Calculations on Sr4Ir6O19 (I23) with DFT (r2SCAN) yield an average phonon wavenumber of 343 1/cm, a Debye temperature from the mean lattice vibrational frequency of 658 K, a maximum phonon gap of 38 1/cm, a vibrational energy at 0 K of 63.8 meV atom⁻¹ and a specific heat at constant volume at 298 K of 0.310 J/(g K).
With DFT (r2SCAN), we obtain for largely disordered Ba3Zr on amorphous Al2O3 (remark: a learned potential made the glass; this method failed its lab check) a Φ_m,eff of 2.691 eV.
With hybrid DFT (HSE06), we obtain for K2C6O4Br2·2H2O (P21/c) a theoretical E_g^dir of 2.30 eV and a theoretical band gap with SOC of 2.28 eV.
Experimentally, ZnGeP2 (I-42d) has a bulk modulus of 79 GPa (energy-dispersive x-ray diffraction in a diamond anvil cell). Calculations on chalcopyrite-type zinc germanium phosphide with AM05 yield a compression modulus of 81 GPa.
With r2SCAN+rVV10, we obtain for LaAu2Bi (P63/mmc) a La 5d PDOS at E_F (states/eV/La atom) of 0.38, a La 4f PDOS at E_F (states/eV/La atom) of 0.050, an Au 5d PDOS at E_F (states/eV/Au atom) of 0.044, a Bi 6s PDOS at E_F (states/eV/Bi atom) of 0.029 and a Bi 6p PDOS at E_F (states/eV/Bi atom) of 0.23.
With r2SCAN with spin–orbit coupling, we obtain for p-type carriers in BaSr2AsN (P4/mmm) (remark: The undoped crystal's own electrons and holes change the coefficient by 10 μV/K or more up to 10¹⁹ per cm³ at 300 K, up to 10²⁰ at 600 K and up to 10²⁰ at 900 K, and the second set's often at heavier doping and lower temperature too. Those values, of which some even have their sign reversed, hang on the gap, and on giving electrons and holes the same relaxation time. r2SCAN usually makes a gap too narrow. HSE06 gives these bands a gap of 0.50 eV) a S (900 K, doping 1e+18 cm⁻³) of -36 μV/K, a S (900 K, doping 1e+19 cm⁻³) of -8 μV/K, a S (900 K, doping 1e+20 cm⁻³) of 168 μV/K and a S (900 K, doping 1e+21 cm⁻³) of 116 μV/K.
Calculations on La2GeH2 (I4/mmm) with DFT (r2SCAN) yield a compression modulus of 58 GPa.
In the lab, unstrained CdTe (F-43m) shows a volume of 34.01 Å³/atom (diffraction). With PET-OMat-S (machine-learned potential), we obtain for CdTe (cadmium telluride) ([110] axis strained uniaxially by +3%) a V/N of 36.7 Å3/atom.
Calculations on an O_N center in pyrite-type SiN2 with r2SCAN with HSE06 band edges yield a transition level ε(0/+1) measured from the VBM of 1.73 eV, a transition level ε(0/+1) measured down from the CBM of 5.00 eV, a transition level ε(-1/0) measured from the VBM of 2.58 eV and a transition level ε(-1/0) measured down from the CBM of 4.15 eV.
Calculations on BeHgZnTe3 (Imm2) with DFT-PBEsol yield a lowest optical-branch frequency at the BZ center (negative for an imaginary mode) of 29.11 1/cm.
With r2SCAN+U, we obtain for EuMgRuH6 (F-43m) a T_C of 16 K, an energy span of the magnon dispersion of 2.0 meV, a spin-wave stiffness of 6.0 meV Å² and an exchange stiffness of 0.19 pJ/m.
With r2SCAN+rVV10, we obtain for RbScP2S6 (Fdd2) a heat of formation of -1.03 eV atom⁻¹.